Calculated properties

Task: estimate the DFT (r2SCAN) result for PrPd4Ag5 in P4/mmm.
Answer: room-temperature resistivity 8 uOhm cm

Q: What does DFT (r2SCAN) give for Hf1 N2 W1 in No. 187 (fixed WMoN2 cell) (remark: doubtful)?
A: The room-temperature resistivity is 25 uOhm cm.

Q: What does DFT (PBEsol) give for H-phase Ti2CAl?
A: The room-temperature resistivity is 11 uOhm cm.
Experiment gives Ti2CAl (P63/mmc) a resistivity of 36 μΩ cm (295 K).

Q: What does DFT (r2SCAN) give for body-centered cubic V (remark: doubtful)?
A: The room-temperature resistivity is 33 uOhm cm.
As measured, it has a resistivity of 20 μΩ cm (bcc, 300 K).

Task: estimate the DFT (r2SCAN) result for CaThGa4 in P6/mmm.
Answer: room-temperature resistivity 53 uOhm cm

Task: estimate the DFT (PBEsol) result for Al4 La1 in No. 139 (fixed SrAl4 cell).
Answer: room-temperature resistivity 26 uOhm cm

Q: What does DFT (PBEsol) give for H4 Rh1 Sr2 in No. 139?
A: The room-temperature resistivity is 16 uOhm cm.

Q: What does DFT (r2SCAN) give for Cu2 K3 S3 in No. 189?
A: The room-temperature resistivity is 68 uOhm cm.

Q: What does DFT (PBEsol) give for hexagonal ReB2 (+0.5% uniaxial strain parallel to [0001])?
A: The room-temperature resistivity is 6 uOhm cm.

Task: estimate the DFT (PBEsol) result for Hf2ZrTiN4 in I4/mmm.
Answer: room-temperature resistivity 18 uOhm cm

Task: estimate the DFT (PBEsol) result for Hf2 N1 Zr1 in No. 194.
Answer: room-temperature resistivity 134 uOhm cm

Task: estimate the DFT (r2SCAN) result for rock-salt InTe (at 6 gigapascals).
Answer: room-temperature resistivity 13 uOhm cm

Q: What does DFT (r2SCAN) give for InCu2Sb in P-6m2?
A: The room-temperature resistivity is 8 uOhm cm.

Task: estimate the DFT (r2SCAN) result for Be2 Ir3 Si1 in No. 164.
Answer: room-temperature resistivity 2 uOhm cm

Q: What does DFT (PBEsol) give for Ni3 S2 Sn2 in No. 166 (fixed Rh3Sn2S2 cell)?
A: The room-temperature resistivity is 90 uOhm cm.
Experiment gives unstrained Ni3 S2 Sn2 (R-3m) a resistivity of 40 μΩ cm (polycrystal, 98% dense, 300 K, Linseis LSR3-800).

Q: What does DFT (r2SCAN) give for Ta in No. 229 ((001)-plane biaxial strain: +3%, cell clamped out of plane)?
A: The room-temperature resistivity is 20 uOhm cm.
Experimentally, unstrained Ta (Im-3m) has a resistivity of 13.5 μΩ cm (bulk).

Task: estimate the DFT (r2SCAN) result for rock-salt LaS in Fm-3m (at 0.5 GPa).
Answer: room-temperature resistivity 18 uOhm cm
Experimentally, LaS (Fm-3m) at ambient pressure has a resistivity of 25 μΩ cm (295 K).

Task: estimate the DFT (r2SCAN) result for Al4 Ni1 Y1 in No. 63.
Answer: room-temperature resistivity 18 uOhm cm

Q: What does DFT (r2SCAN) give for Cu2 K1 Se2 in No. 139?
A: The room-temperature resistivity is 48 uOhm cm.

Q: What does DFT (PBEsol) give for hexagonal MoP (-1% uniaxial strain parallel to [11-20])?
A: The room-temperature resistivity is 10 uOhm cm.

Q: What does DFT (PBEsol) give for gamma-TiAl in No. 123 (at 6 gigapascals)?
A: The room-temperature resistivity is 18 uOhm cm.
As measured, TiAl (phase not stated) at ambient pressure has a resistivity of 48.5 μΩ cm (fused sample).

Task: estimate the DFT (PBEsol) result for AlB2-type NbB2 in No. 191 (-1% (11-20) biaxial strain).
Answer: room-temperature resistivity 8 uOhm cm
In the lab, unstrained NbB2 (C32, hexagonal, P6/mmm) shows a resistivity of 12 μΩ cm.

Q: What does DFT (r2SCAN) give for YAl2 in Fd-3m (remark: doubtful)?
A: The room-temperature resistivity is 29 uOhm cm.

Q: What does DFT (PBEsol) give for AuAl2 in Fm-3m (on the lattice of AuIn2)?
A: The room-temperature resistivity is 16 uOhm cm.
Experimentally, unstrained AuAl2 (face-centred cubic, Fm-3m) has a resistivity of 7.9 μΩ cm.